Calculated properties

| compound | symmetry | system | experiment | functional | result |
|---|---|---|---|---|---|
| LiPt | P-6m2 | - | - | PET-OMAD-S (machine-learned potential) | Hill-averaged shear modulus GH 63.81 GPa; VRH-averaged elastic modulus E 164.3 GPa; elastic modulus C11 313.4 GPa; elastic modulus C12 124.1 GPa; elastic modulus C13 45.38 GPa; elastic modulus C33 177.9 GPa |
| HfVO4 | Pc | - | - | PET-OMat-S (machine-learned potential) | Hill-averaged shear modulus GH 92.45 GPa; VRH-averaged elastic modulus E 240.7 GPa; VRH Poisson's ratio 0.302; aggregate compressional wave velocity VP 6.613 km/s; isotropic aggregate VS 3.525 km/s; θD from the mean sound velocity 528.5 K |
| Mo2PSi | P-6m2 | - | - | PET-MAD-S 1.6 (machine-learned potential) | Hill-averaged shear modulus GH 161.1 GPa; VRH-averaged elastic modulus E 379.9 GPa; elastic modulus C11 364.1 GPa; elastic modulus C12 96.94 GPa; elastic modulus C13 96.24 GPa; elastic modulus C33 480.4 GPa |
| KH | Fm-3m | - | - | DFT (PBEsol) | Hill-averaged shear modulus GH 11.16 GPa; VRH-averaged elastic modulus E 26.78 GPa; elastic modulus C11 32.19 GPa; elastic modulus C12 6.17 GPa; elastic modulus C44 10.08 GPa |
| BeLiP | P4/nmm | - | - | PET-OMAD-S (machine-learned potential) | Hill-averaged shear modulus GH 45.64 GPa; VRH-averaged elastic modulus E 108.7 GPa; elastic modulus C11 158.6 GPa; elastic modulus C12 12.47 GPa; elastic modulus C13 17.53 GPa; elastic modulus C33 119.3 GPa |
| CCdN2 | R-3m | - | - | DFT (PBEsol) | Hill-averaged shear modulus GH 24.24 GPa; VRH-averaged elastic modulus E 67.20 GPa; elastic modulus C11 119.9 GPa; elastic modulus C12 61.39 GPa; elastic modulus C13 81.79 GPa |
| AlBP2 | R3m | - | - | PET-OMAD-S (machine-learned potential) | Hill-averaged shear modulus GH 63.34 GPa; VRH-averaged elastic modulus E 158.0 GPa; elastic modulus C11 174.3 GPa; elastic modulus C12 57.39 GPa; elastic modulus C13 54.85 GPa; elastic modulus C33 271.4 GPa |
| antifluorite K2O | - | - | - | PET-OMAD-S (machine-learned potential) | Hill-averaged shear modulus GH 12.49 GPa; VRH-averaged elastic modulus E 32.98 GPa; elastic modulus C11 63.06 GPa; elastic modulus C12 14.32 GPa; elastic modulus C44 7.71 GPa; highest Gamma-point phonon wavenumber of the calculated cell 289.6 cm^-1 |
| Al2GeMgN4 | I-4 | - | - | DFT (PBEsol) | Hill-averaged shear modulus GH 101.5 GPa; VRH-averaged elastic modulus E 256.9 GPa; elastic modulus C11 254.6 GPa; elastic modulus C12 146.6 GPa; elastic modulus C13 145.5 GPa |
| cubic F2Hg | - | - | - | r²SCAN+rVV10 | Hill-averaged shear modulus GH 20.90 GPa; VRH-averaged elastic modulus E 59.01 GPa; elastic modulus C11 162.0 GPa; elastic modulus C12 85.52 GPa; elastic modulus C44 13.62 GPa |
| ClNa | - | external pressure of 6 GPa | ClNa (Fm-3m) at ambient pressure: shear modulus = 14.7 GPa, Young's modulus = 40 GPa (polycrystal, hot forged), C11 = 48.7 GPa (single crystal, 300 K), C44 = 12.6 GPa (single crystal, 298 K, adiabatic); ClNa (cubic, Fm-3m) at ambient pressure: C12 = 12.4 GPa (single crystal) | DFT-LDA | Hill-averaged shear modulus GH 24.34 GPa; VRH-averaged elastic modulus E 64.16 GPa; elastic modulus C11 132.9 GPa; elastic modulus C12 21.61 GPa; elastic modulus C44 12.94 GPa |
| AlGaP2 | P-4m2 | - | - | DFT (PBEsol) | Hill-averaged shear modulus GH 49.14 GPa; VRH-averaged elastic modulus E 123.8 GPa; highest Gamma-point phonon wavenumber of the calculated cell 433.6 cm^-1; energy of mixing ΔE_mix (reference states: GaP and AlP, both in space group F-43m) 4.163 meV per atom; VRH Poisson's ratio 0.260; aggregate compressional wave velocity VP 6.831 km/s |